r²SCAN predicts that TiPdBi (space group I4/mmm) has an energy above hull of 5 meV/atom, a cohesive energy of 4.09 eV/atom, a states at Fermi level of 0.61 per eV per atom, an unenhanced Sommerfeld coefficient of 4.32 mJ/(mol K²), a density of 9.93 g/cm³ and a formation energy with spin-orbit coupling of -0.363 eV/atom.
r²SCAN gives Cu4HfSc3 (space group R-3m) an energy above hull of 26 meV/atom, a cohesive energy of 4.47 eV/atom, a states at Fermi level of 0.70 per eV per atom, an unenhanced Sommerfeld coefficient of 13.20 mJ/(mol K²), a density of 6.98 g/cm³ and a formation energy with spin-orbit coupling of -0.222 eV/atom.
r²SCAN gives ZrNiAl-type AlGdPd an energy above hull of 11 meV/atom, a cohesive energy of 4.76 eV/atom, a states at Fermi level of 0.55 per eV per atom, an unenhanced Sommerfeld coefficient of 3.87 mJ/(mol K²) and a density of 7.97 g/cm³.
r²SCAN+rVV10 predicts that NSr3Zn (space group Pm-3m) has an energy above hull of 66 meV/atom, a cohesive energy of 2.90 eV/atom, a states at Fermi level of 0.04 per eV per atom, an unenhanced Sommerfeld coefficient of 0.45 mJ/(mol K²) and a density of 4.00 g/cm³.
r²SCAN gives Mn2NiRh5 (space group Pbam) an energy above hull of 23 meV/atom, a cohesive energy of 4.99 eV/atom, a states at Fermi level of 0.93 per eV per atom, an unenhanced Sommerfeld coefficient of 17.60 mJ/(mol K²) and a density of 10.65 g/cm³.
Measurements on PdTe (P63/mmc) find a Sommerfeld coefficient of 6.3 mJ/(mol K²) (below 10 K, from the heat capacity, on a polycrystal). PBEsol+SOC gives NiAs-type palladium monotelluride a superconducting gap of 0.44 meV, a gap spread of 35 %, a London penetration depth of 47 nm, a coherence length of 160 nm, a Sommerfeld coefficient with phonon enhancement of 5.6 mJ/(K² mol of formula units) and a states of both spins at Fermi level of 0.70 per eV per atom.
r²SCAN gives NiPbSc (space group P-62m) an energy above hull of 23 meV/atom, a cohesive energy of 4.25 eV/atom, a states at Fermi level of 0.29 per eV per atom, an unenhanced Sommerfeld coefficient of 2.04 mJ/(mol K²), a density of 9.32 g/cm³ and a formation energy with spin-orbit coupling of -0.424 eV/atom.
r²SCAN predicts that Ga9Mn13 (space group C2/m) has an energy above hull of 35 meV/atom, a cohesive energy of 3.25 eV/atom, a states at Fermi level of 0.65 per eV per atom, an unenhanced Sommerfeld coefficient of 33.4 mJ/(mol K²) and a density of 6.86 g/cm³.
r²SCAN gives BaHfNiS3 (space group Cmcm) an energy above hull of 54 meV/atom, a cohesive energy of 5.38 eV/atom, a states at Fermi level of 0.09 per eV per atom, an unenhanced Sommerfeld coefficient of 1.26 mJ/(mol K²), a density of 6.39 g/cm³ and a formation energy with spin-orbit coupling of -1.727 eV/atom.
r²SCAN gives B16Co5 (space group Pmma) a vibrational entropy (50 K) of 4 J/(mol K), a vibrational entropy (100 K) of 29 J/(mol K), a vibrational entropy (200 K) of 122 J/(mol K), a vibrational entropy (298 K) of 225 J/(mol K), a vibrational entropy (600 K) of 494 J/(mol K) and a vibrational entropy (1000 K) of 735 J/(mol K).
r²SCAN predicts that BaSiSr (space group Pnma) has an isochoric heat capacity (50 K) of 37.2 J/(mol K), an isochoric heat capacity (100 K) of 58.8 J/(mol K), an isochoric heat capacity (200 K) of 69.9 J/(mol K), an isochoric heat capacity (298 K) of 72.6 J/(mol K), an isochoric heat capacity (600 K) of 74.1 J/(mol K) and an isochoric heat capacity (1000 K) of 74.7 J/(mol K).
r²SCAN gives AlY (space group Cmcm) a vibrational entropy (50 K) of 6.0 J/(mol K), a vibrational entropy (100 K) of 21.4 J/(mol K), a vibrational entropy (200 K) of 47.2 J/(mol K), a vibrational entropy (298 K) of 65.2 J/(mol K), a vibrational entropy (600 K) of 98.8 J/(mol K) and a vibrational entropy (1000 K) of 124.0 J/(mol K).
r²SCAN+rVV10 predicts that Ag2Al2Bi2Cl8S3 (space group P-62c) has an isochoric heat capacity (50 K) of 170 J/(mol K), an isochoric heat capacity (100 K) of 267 J/(mol K), an isochoric heat capacity (200 K) of 354 J/(mol K), an isochoric heat capacity (298 K) of 386 J/(mol K), an isochoric heat capacity (600 K) of 413 J/(mol K) and an isochoric heat capacity (1000 K) of 420 J/(mol K).
r²SCAN, quasi-harmonic to first order, at constant pressure, with the electrons' part, if any predicts that Cu2MgSiSe4 (space group Pmn21) has a heat capacity at constant pressure at 300 K by r2SCAN of 186.4 J/(mol K).
PBEsol predicts that NiAs-type ScTe (space group P63/mmc) has a lowest optical phonon at the zone centre (negative if imaginary) of 119.9 cm⁻¹, a mean linear thermal expansion coefficient at 300 K of 12.02 10⁻⁶/K, a thermal expansion coefficient across the c axis at 300 K of 12.48 10⁻⁶/K, a thermal expansion coefficient along the c axis at 300 K of 11.09 10⁻⁶/K, a mean Grüneisen parameter at 300 K of 1.514 and a heat capacity at constant pressure at 300 K of 49.48 J/(mol K).
r²SCAN predicts that Al4CuLa (space group Cmcm) has an energy above hull of 44 meV/atom, a cohesive energy of 4.09 eV/atom, a states at Fermi level of 0.28 per eV per atom, an unenhanced Sommerfeld coefficient of 4.02 mJ/(mol K²) and a density of 4.59 g/cm³.